Ba2GdAg5Se6 [C2/m] | r²SCAN+rVV10 | energy above hull (E_hull) 0.0 meV per atom | crystal binding energy relative to isolated atoms 4.09 eV per atom | density 6.75 g/cm³
Ta3Al2N [P4132] | r²SCAN | bulk elastic modulus 227 GPa
Ba3Sc2Cr2As2O5 [I4/mmm] | r²SCAN | 5p-projected electron count per Ba site in the occupied bands 5.9 | occupied Ba 5p band center relative to the Fermi level -12.75 eV | 3d-projected electron count per Sc site in the occupied bands 1.3 | occupied Sc 3d band center relative to the Fermi level -4.06 eV | 3d-projected electron count per Cr site in the occupied bands 4.9 | occupied Cr 3d band center relative to the Fermi level -1.76 eV
Ca2V2O7 [P-1], -1.5% uniaxial strain along [010] | HSE06 | calculated band gap 4.56 eV [experiment: unstrained Ca2V2O7 (P-1): band gap = 2.67 eV (powder, UV-visible absorption edge)]
SnP2O6 [Cc] | r²SCAN | averaged Sn self-IFC 140 N/m | averaged P self-IFC 1023 N/m | averaged O self-IFC 377 N/m
Y2Ag2TeSe3 [Cm], free carriers (electrons) | HSE06+SOC | S (600 K, doping 1e+18 cm⁻³) -524 uV/K | S (600 K, doping 1e+19 cm⁻³) -329 uV/K | S (600 K, doping 1e+20 cm⁻³) -158 uV/K | S (600 K, doping 1e+21 cm⁻³) -79 uV/K
LiCa3OsO6 [R-3c] | r²SCAN | density of states effective mass for electrons 5.6 mₑ | conduction-band effective DOS at 300 K 3.4e+20 per cm³ | CB1–CB2 separation within the CBM spin channel 0.01 eV | hole eff. mass 7.4 mₑ | hole DOS mass m_dh 16 mₑ | effective density of states for holes at T = 300 K 1.6e+21 per cm³
Ta2NbFe8Ga [P3m1] | r²SCAN | 4s-projected electron count per Ga site in the occupied bands 1.2 | occupied Ga 4s band center relative to the Fermi level -7.38 eV | 4p-projected electron count per Ga site in the occupied bands 2.7 | occupied Ga 4p band center relative to the Fermi level -3.80 eV